DFT results

When a MnGaSn(001) slab (space group I4/mmm) (6.1 Å film) is calculated with r²SCAN, the theoretical E_g is 0.00 eV.
When ScSe2 (space group P-1) is calculated with rVV10, the theoretical E_g is 0.77 eV.
We ran HSE06 on Mo2O3 (space group R-3c) and found that its theoretical E_g is 0.00 eV.
When MgGeN2 (Pna21) is measured, the band gap is 4.28 eV (film, optical transmittance). When MgGeN2 (magnesium germanium nitride) (space group P3m1) is calculated with HSEsol, the theoretical E_g is 1.40 eV.
When BiMgPaO6 (space group P312) is calculated with HSE06, the theoretical E_g is 3.28 eV.
In the lab, GeTe (distorted rock salt, R3m) shows a band gap of 0.6 eV. We ran mBEEF on GeTe (germanium telluride) (space group Fmmm) and found that its theoretical E_g is 0.00 eV.
We ran HSE06 on LiSr4Tm3Se8 (space group R-3m) (remark: 4f levels left out) and found that its theoretical E_g is 0.00 eV.
We ran HSE06 on UGeMoO6 (space group P4_2nm) and found that its theoretical E_g is 1.89 eV.